DFT results

r²SCAN gives a small hole polaron in Ca₂B₆O₁₁ [P2₁/c] a self-trapping energy of 0.97 eV, a level energy relative to the VBM (E − E_VBM) of 2.36 eV, a lattice distortion energy of 1.39 eV and a hopping barrier of 0.97 eV. r2SCAN+U+rVV10 predicts that nickel oxide (Ni₅O₆) [Cm] has a total magnetic moment per atom of 0.0 μB/atom. HSE03 predicts that a 2D sheet of tantalum palladium nickel telluride (TaPdNiTe₃) has a workfunction of 4.8 eV. r²SCAN predicts that a defect pair of a F dopant on an O site and a Si dopant on a Hf site in hafnium zirconium oxide (HfZrO₄) [Pc] (chemically ordered alloy) (remark: some electrons of F_O–Si_Hf(-2) may be the host's own) has a (−/2−) double acceptor level above the valence band of 4.20 eV. AM05 predicts that AlB2-type ScB2 [P6/mmm] has a bulk modulus of 201 GPa. In experiments on it, the bulk modulus is 196 GPa (powder, high-pressure X-ray diffraction). r²SCAN predicts that VNi4Ru [Cmcm] has a total magnetic moment per atom of 0.0 μB/atom. r2SCAN+rVV10 gives monoclinic MoTe₂ a DOS at E_F of 0.21 per eV per atom. r2SCAN+rVV10 gives the Sn(101)/1L MoTe₂ junction an unrelaxed work of adhesion of 0.410 J m-2, an interlayer distance of 3.30 angstrom, a work function Φ of the contact of 4.17 eV and a vacuum level with the sheet relative to that without it of 0.0513 eV.